Computed values

Compound; Symmetry; Case; Theory; Remark; Result; experimental value
Sn3Te2S; Immm; (001) surface, ending in Te over Sn; r²SCAN+rVV10; -; work function 4.24 eV; -
Ra2NdCu2NbO8; P4/mmm, No. 123; -; r2SCAN; -; sizes of spin moments without 4f moments (with spin-orbit coupling, Cu) 0.50 μB; -
CsMnF4; P4/n, No. 85; -; r²SCAN+U; -; mean spins with what they induce (Mn) 4 μB; -
hexagonal YbMnO3; P63cm, No. 185; -; r²SCAN+U; -; "energy above hull 0.0 meV/atom; density 7.61 g/cm³; formation energy with spin-orbit coupling -2.869 eV/atom"; -
Rb2SbF5; Cmcm; -; r2SCAN; -; "elastic constant (C11) 52.7 GPa; elastic constant (C12) 12.7 GPa; elastic constant (C13) 26.5 GPa; elastic constant (C22) 27.0 GPa; elastic constant (C23) 13.6 GPa; elastic constant (C33) 51.7 GPa"; -
Ba2UN3; C2/c; -; r2SCAN; -; formation energy -1.18 eV per atom; -
Ni2FeRhO6; R3, No. 146; -; r²SCAN+U; -; "mean on site force constant (Ni) 237 N/m; mean on site force constant (Fe) 205 N/m; mean on site force constant (Rh) 521 N/m; mean on site force constant (O) 196 N/m"; -
Pd3GaSn; P21/m, No. 11; -; r2SCAN; -; "mean Bader charge (Pd) -0.41 e; mean Bader charge (Ga) 0.60 e; mean Bader charge (Sn) 0.61 e"; -
VO2; C2/m, No. 12; -; HSE06; -; "electronic permittivity 5.76; refractive index 2.40; birefringence 0.542; reflectance below the gap 0.170; electronic polarisability 4.86 Å³ per formula unit"; VO2 (P21/c): electronic permittivity = 12 (295 K, infrared micro-transmission), refractive index = 2.51 (at 630 nm)
Si4GeSn3; P3m1, No. 156; biaxially strained by +1.6% in the (0001) plane; PBEsol; -; volume 26.1 Å³ per atom; -
Ta3Mo; Fm-3m, No. 225; neutral Ta-on-Mo antisite defect, supercell size: 32 atoms; r2SCAN; -; density of states within about 0.4 eV of the Fermi level 1.086 states/eV per atom; -
Tl4CrBr7; C2/m, No. 12; -; r²SCAN+U+rVV10; -; states at the Fermi level 0.16 per eV per atom; -
YB2C; Pbam, No. 55; -; r2SCAN; -; "density 4.73 g/cm³; energy above competing phases -8 meV/atom; cohesive energy 6.64 eV/atom; states at Fermi level 0.20 per eV per atom"; -
Ni4AuIn; C2/m, No. 12; -; r²SCAN-L; doubtful: it includes the strain energy of another functional's geometry; formation energy 0.03 eV per atom; -
CaWN3; C2/m, No. 12; -; r2SCAN; -; formation energy -0.80 eV per atom; -
beta-LiErO2; -; T/K = 300; r2SCAN; -; "lattice thermal conductivity 5.7 W/(m K); isotopically pure lattice thermal conductivity 5.7 W/(m K); lattice thermal conductivity in 100 nm grains 3.8 W/(m K); lattice thermal diffusivity 2.2 mm²/s; isochoric heat capacity 2.63 MJ/(m³ K); heat capacity weighted anharmonic linewidth percent of frequency 2.9"; -
KHClF; Ima2, No. 46; -; r2SCAN; -; "energy above hull 22 meV/atom; cohesive energy 3.28 eV/atom; density 2.02 g/cm³"; -
Hf3Ru4Ge4; Immm, No. 71; -; PET-OMat-S (machine-learned potential); -; bulk modulus 179 GPa; -
aluminum(111) on top of PtCoO2(01−12); -; -; r²SCAN+rVV10; this method failed its lab check; "work of separation 2.70 J/m²; work of adhesion (at most twice the metal's surface energy) 2.06 J/m²; contact angle 0 degrees"; -
In2HfBr6; R-3; -; r²SCAN+rVV10; -; "nearest neighbours (Hf–Br) 2.61 Å; nearest neighbours (In–Br) 3.31 Å"; -
NpCu2Ge2; I4/mmm, No. 139; -; r2SCAN; -; "field gradient Vzz (Cu) -1.36 ×10²¹ V/m²; field gradient's asymmetry (Cu) 0.10; quadrupole coupling size (Cu) 7.21 MHz; highest NQR line (Cu) 3.61 MHz; field gradient Vzz (Ge) 7.78 ×10²¹ V/m²; field gradient's asymmetry (Ge) 0.00"; -
ScPd4Sb; C2/m; -; r2SCAN; -; "nearest neighbours (Pd–Sb) 2.78 Å; nearest neighbours (Sc–Pd) 2.78 Å"; -
Pt3TeS4Se; R3; -; optB88-vdW; -; formation energy -0.47 eV per atom; -
IrVSe4; Cm, No. 8; -; r²SCAN+rVV10; -; "states at the Fermi level per eV per atom of its element (Ir 5d) 0.013; states at the Fermi level per eV per atom of its element (V 3d) 0.17; states at the Fermi level per eV per atom of its element (Se 4p) 0.047"; -